potassium orthosilicate [P21/c, monoclinic]
functional: DFT (r2SCAN)
CBM effective mass: 0.51 m₀

Ca2Y3NpN6 [C2/m, monoclinic]
functional: DFT (r2SCAN)
CBM effective mass: 0.51 m₀

K2AgClF6 [P-1]
functional: DFT (r2SCAN)
CBM effective mass: 4.60 m₀

ZnTe [R-3m]
functional: DFT (LDA)
CBM effective mass: 0.12 m₀
lab value: ZnTe (F-43m): electron mass 0.13 m_e

K2IrBr4F2 [C2/m, monoclinic]
functional: r2SCAN+rVV10
CBM effective mass: 25.00 m₀

SrYCr2O8 [F222, orthorhombic]
functional: r2SCAN+U
CBM effective mass: 3.30 m₀

C22H8NiO6S12 [P21/c, monoclinic], at 3 GPa
functional: DFT (LDA)
remark: doubtful
CBM effective mass: 2.06 m₀

FrNaHgF6 [P312, trigonal]
functional: DFT (r2SCAN)
CBM effective mass: 27.00 m₀

zirconium molybdate [C2/m, monoclinic], +1.6% uniaxial strain along [001], other dimensions held
functional: vdW-DF-cx
CBM effective mass: 0.96 m₀

Ca3NF3 [Pm-3m, cubic]
functional: DFT (r2SCAN)
CBM effective mass: 0.52 m₀

Tb7CoI12 [R-3]
functional: r2SCAN+rVV10
CBM effective mass: 2.50 m₀

LiAg2BrCl2 [Cmc21, orthorhombic]
functional: r2SCAN+rVV10
CBM effective mass: 0.42 m₀

Ag4Cd2SnGeS8 [Pm, monoclinic], at 1.5 GPa
functional: SCAN
CBM effective mass: 0.15 m₀

CmSb5O12 [R-3m]
functional: DFT (r2SCAN)
CBM effective mass: 1.60 m₀

Zr3TiS8 [R-3m, rhombohedral]
functional: rev-vdW-DF2
CBM effective mass: 0.49 m₀

Mg4TiSnO8 [P-1], -1.5% biaxial strain in the (001) plane, other dimensions held
functional: DFT-PBEsol
CBM effective mass: 0.95 m₀

Al6BAs7 [R3m, rhombohedral]
functional: DFT (r2SCAN)
CBM effective mass: 0.12 m₀

La2CeBr6 [C2/m, monoclinic]
functional: r2SCAN+rVV10
CBM effective mass: 1.30 m₀

Sc2H2ClBr3 [P3m1, trigonal]
functional: r2SCAN+D3(BJ)
remark: doubtful
CBM effective mass: 1.98 m₀

CsHg2TlTeSe3 [P1, triclinic]
functional: DFT-PBEsol
CBM effective mass: 0.31 m₀

Cs4CdGe2O7 [P-1, triclinic]
functional: DFT (r2SCAN)
CBM effective mass: 0.48 m₀

C9H11NS3 [P1, triclinic]
functional: HSE06+D3
CBM effective mass: 3.11 m₀

Hf2Sn3S4Se6 [P3m1, trigonal], +1.5% biaxial strain in the (0001) plane
functional: DFT (LDA)
CBM effective mass: 0.48 m₀

MgTiP2O8 [C2/m]
functional: DFT (r2SCAN)
CBM effective mass: 2.66 m₀

C14H10O2 [P-1, triclinic]
functional: r2SCAN+rVV10
CBM effective mass: 4.70 m₀

Li2HgGeS2Se2 [Fmm2, orthorhombic], +2% biaxial strain in the (001) plane
functional: DFT (r2SCAN)
CBM effective mass: 0.19 m₀

RbZnP [P63/mmc, hexagonal]
functional: TASK
CBM effective mass: 0.46 m₀

KGaH2 [Pnma, orthorhombic]
functional: DFT (r2SCAN)
CBM effective mass: 0.27 m₀

Rb2ZrI6 [Fm-3m, cubic]
functional: AK13
remark: doubtful
CBM effective mass: 2.23 m₀

silver hexaselenohypodiphosphate [P212121, orthorhombic]
functional: DFT (r2SCAN)
CBM effective mass: 0.65 m₀

BaSeCl [Immm, orthorhombic]
functional: DFT (r2SCAN)
CBM effective mass: 0.40 m₀

Cs3MnCl6 [I4/mmm, tetragonal]
functional: r2SCAN+U+rVV10
CBM effective mass: 2.30 m₀